DFT results

compound & symmetry & system & functional & volume [Å³/atom] & experiment \\
\hline
Pt₇Cu & Fm-3m & - & r2SCAN & 14.9 & volume = 14.77 Å³/atom (diffraction) \\
ScTi₅Ga₃ & P6₃/mcm & - & r2SCAN & 16.8 & - \\
C₁₀H₁₀FeN₄O₁₀ & P-1 & pressure: 3 GPa & rVV10 & 8.7 & C10H10FeN4O10 (P-1) at ambient pressure: volume = 10.39 Å³/atom (298 K, diffraction) \\
A15 Nb₃Si & Pm-3n & uniaxial strain ∥ [001]: +2.4% & PBEsol & 16.4 & unstrained Nb3Si (Pm-3m): volume = 18.79 Å³/atom (diffraction) \\
LiTiIrSn & F-43m & - & LDA & 14.8 & - \\
CoPt₄ & I4/mmm & - & HSE06 & 14.8 & - \\
Ti₂Ag₃Al₃ & Pmmm & - & PBEsol & 16.0 & - \\
LaPtAuSi₂ & P4/nmm & - & PET-OMat-S (machine-learned potential) & 19.1 & - \\